DFT results

At the DFT-LDA level, Cs2PdBr3Cl (Amm2) (compare: mixture) shows a V_LDA of 36.25 A^3/atom and a LDA-calculated formation enthalpy ΔHf at 0 K of -1.300 eV/atom.
According to DFT-LDA, ScCuSn (P63mc) (compare: structure) has a V_LDA of 17.90 A^3/atom and a LDA-calculated formation enthalpy ΔHf at 0 K of -0.617 eV/atom.
According to DFT-LDA, TcAl2 (I4/mmm) (compare: structure) has a V_LDA of 13.87 A^3/atom, a LDA-calculated formation enthalpy ΔHf at 0 K of -0.388 eV/atom and a largest magnetic moment on any atom from DFT-LDA of 0.00 μB.
According to DFT-LDA, Mg2TiO6Te (P-3, #147) (compare: mixture) has a V_LDA of 11.94 A^3/atom and a LDA-calculated formation enthalpy ΔHf at 0 K of -2.639 eV/atom.
At the DFT-LDA level, α-NaOH (Cmcm) (compare: structure) shows a V_LDA of 9.54 A^3/atom and a LDA-calculated formation enthalpy ΔHf at 0 K of -1.529 eV/atom. Experimentally, it has a formation enthalpy of -426.6 kJ/mol, or -1.474 eV/atom (α, 298 K). Experimentally, NaOH (P21/m) has a volume of 10.98 Å³/atom (diffraction).
At the DFT-LDA level, NaKSi8 (P2/m, #10) (compare: elements) shows a V_LDA of 23.08 A^3/atom and a LDA-calculated formation enthalpy ΔHf at 0 K of 0.017 eV/atom.
According to DFT-LDA, Ni2Zr2Mg (P4/mbm, #127) (compare: mixture) has a V_LDA of 16.19 A^3/atom and a LDA-calculated formation enthalpy ΔHf at 0 K of -0.403 eV/atom.
According to DFT-LDA, Rh2LaCaP2 (Imm2, #44) (compare: mixture) has a V_LDA of 18.88 A^3/atom and a LDA-calculated formation enthalpy ΔHf at 0 K of -1.169 eV/atom.
At the DFT-LDA level, OsBa2LiO6 (Fm-3m, #225) (compare: elements) shows a V_LDA of 12.44 A^3/atom, a LDA-calculated formation enthalpy ΔHf at 0 K of -2.416 eV/atom and a largest magnetic moment on any atom from DFT-LDA of 0.00 μB. When it is measured, the volume is 13.31 Å³/atom (diffraction).
According to DFT-LDA, L21 SnNi2Mg (compare: unasked) has a V_LDA of 13.63 A^3/atom and a LDA-calculated formation enthalpy ΔHf at 0 K of -0.316 eV/atom. As measured, SnNi2Mg (Fm-3m) has a volume of 14.17 Å³/atom (diffraction).
According to DFT-LDA, NiTiSi (F-43m, #216) (compare: structure) has a V_LDA of 13.63 A^3/atom and a LDA-calculated formation enthalpy ΔHf at 0 K of -0.848 eV/atom. Experiment gives NiTiSi (Pnma) a volume of 13.19 Å³/atom (diffraction).
According to DFT-LDA, Ga2GeO5 (C2/m, #12) (compare: mixture) has a V_LDA of 11.33 A^3/atom and a LDA-calculated formation enthalpy ΔHf at 0 K of -2.089 eV/atom.
At the DFT-LDA level, SrZrSe3 (Pnma) (compare: elements) shows a V_LDA of 24.11 A^3/atom and a LDA-calculated formation enthalpy ΔHf at 0 K of -1.660 eV/atom.